Calculated properties

[HSE06] Mg2ZrTi (P4mm): electronic density of states near the Fermi level (within about 0.2 eV) = 0.357 states/eV per atom, mean carrier speed at the Fermi energy = 4.682 10⁵ m/s
[r2SCAN] alpha-Sn (Fd-3m): cell volume per atom = 35 A^3/atom; vs measured: volume = 34.19 Å³/atom (diffraction)
[r2SCAN] Si (Fd-3m), Ca migration by the interstitial mechanism, diamond-cubic, charge +2: barrier to long-range migration in three dimensions = 1.60 eV
[r2SCAN] NiRhAl2 (Pmma): formation enthalpy = -0.9 eV per atom
[r2SCAN+rVV10] LaMg3 (100) (Fm-3m) deposited on SrS2 (001) (I4/mcm): minimum interfacial distance = 2.53 Å, interfacial dipole = -1.42 eV
[HSE06] Zn5In2S8 (I-4m2): formation enthalpy = -0.8 eV per atom
[Boltzmann equation in r2SCAN, with Co's mass set to 28] TaCoSi (F-43m), temperature: 300, mass of: Co, mass: 28.0: share of κ_lat due to interband phonon tunnelling at room temperature (r2SCAN, Boltzmann equation, mass substitution on one element) = 0.07 %, Γ_4ph/Γ_total of heat-carrying phonons at room temperature (r2SCAN, BTE, mass of one element changed) = 6.8 %, mean free path above which phonons carry half of the heat at room temperature (Boltzmann transport equation, r²SCAN, altered mass for one element) = 191.8 nm, κ_L along a at room temperature (BTE, r2SCAN, one element's mass modified) = 63.25 W/m-K, b-axis lattice thermal conductivity at room temperature (BTE, r2SCAN) with the atomic mass of one element changed = 63.25 W/m-K, lattice thermal conductivity along the c axis at room temperature (BTE, r2SCAN, one element's mass modified) = 63.25 W/m-K
[PBEsol+U] Sr2K2NiO2S2 (I4/mmm), lattice parameters set to Sr2K2NiO2Se2 values: calculated band-gap energy = 0.7 eV
[r2SCAN] YPd4CuAl2 (R-3m): density of states at the Fermi energy = 0.49 per eV per atom
[r2SCAN+rVV10] C2H9N4NaO3S (P-1): H 1s orbital occupancy per atom = 0.5, DOS-weighted average of E − E_VBM over occupied H 1s states = -6.57 eV, S 3p orbital occupancy per atom = 4.4, DOS-weighted average of E − E_VBM over occupied S 3p states = -1.31 eV
[r2SCAN] Fe4CoAl2 (R-3m): m(Co) = 1.31 μ_B, m(Al) = -0.10 μ_B
[r2SCAN] NbRuIr2 (P4/mmm): calculated band-gap energy = 0.0 eV
[r2SCAN] La2Pd3Zn4Ga (P-4m2): second-order elastic constant C11 = 118 GPa, second-order elastic constant C12 = 63.1 GPa, second-order elastic constant C13 = 92.4 GPa, second-order elastic constant C33 = 113 GPa, second-order elastic constant C44 = 22.8 GPa, second-order elastic constant C66 = 7.0 GPa
[r2SCAN] Cu2CdSiSe2Te2 (C2), -3% strain along the [001] axis, no transverse cell relaxation: conduction-band effective mass = 0.11 m₀
[r2SCAN+U] Ag2FeAlO4 (P-3m1): formation energy relative to the convex hull = 18 meV/atom, ρ = 6.42 g/cm3
[r2SCAN] Zr10VBi5 (I422): PDOS(E_F) of zirconium 4d orbitals per eV per atom of Zr = 0.78, PDOS(E_F) of vanadium 3d orbitals per eV per atom of V = 0.57, PDOS(E_F) of bismuth 6s orbitals per eV per atom of Bi = 0.008, PDOS(E_F) of bismuth 6p orbitals per eV per atom of Bi = 0.083
[HSE06+SOC] Ag2As3 (C2/m), holes: S (300 K, doping 1e+18 cm⁻³) = 587 uV/K, S (300 K, doping 1e+19 cm⁻³) = 390 uV/K, S (300 K, doping 1e+20 cm⁻³) = 197 uV/K, S (300 K, doping 1e+21 cm⁻³) = 53 uV/K
[r2SCAN] NaLiO (P4/nmm): avg. Bader charge (Na) = 0.83 e, avg. Bader charge (Li) = 0.86 e, avg. Bader charge (O) = -1.69 e
[r2SCAN+rVV10] beta-Li3PO4: cell volume per atom = 9 A^3/atom; vs measured: volume = 9.72 Å³/atom (diffraction)
[HSE06] Ag2CdSiTeSe3 (Cm), P on Si's site (remark: further charges may be stable): (-/+) level relative to the valence band maximum = 1.01 eV, (-/+) level's depth below the conduction band minimum = 0.20 eV
[r2SCAN] beta1-Cu3Al: imaginary part of the interband dielectric function at 0.5 eV = 1.6, imaginary part of the interband dielectric function at 0.75 eV = 0.52, imaginary part of the interband dielectric function at 1 eV = 0.27, imaginary part of the interband dielectric function at 1.25 eV = 0.18, imaginary part of the interband dielectric function at 1.5 eV = 0.14, imaginary part of the interband dielectric function at 2 eV = 0.11
[HSE06] Ti2Pt2GeSi (P-4m2): calculated direct gap E_g,dir = 1.673 eV
[HSE06+SOC] ZnBeSe2 (Pmn21), electrons in the conduction band: (S²σ/τ)_max at room temperature subject to abs(S) ≥ 100 μV/K = 22 ×10¹⁰ W/(m K² s)
[r2SCAN shifted to the HSE06 gap+SOC] RbTl(BF4)2 (R-3m): direct absorption edge (α = 1 μm⁻¹) = 7.25 eV, calculated energy difference ΔE (absorption onset minus band gap) = 0.49 eV, direct absorption edge (α = 10 μm⁻¹) = 7.25 eV, α_dir(589 nm) = 0.00 per μm, ideal solar cell efficiency for a 0.5 μm thick absorber with direct absorption only = 0.0 %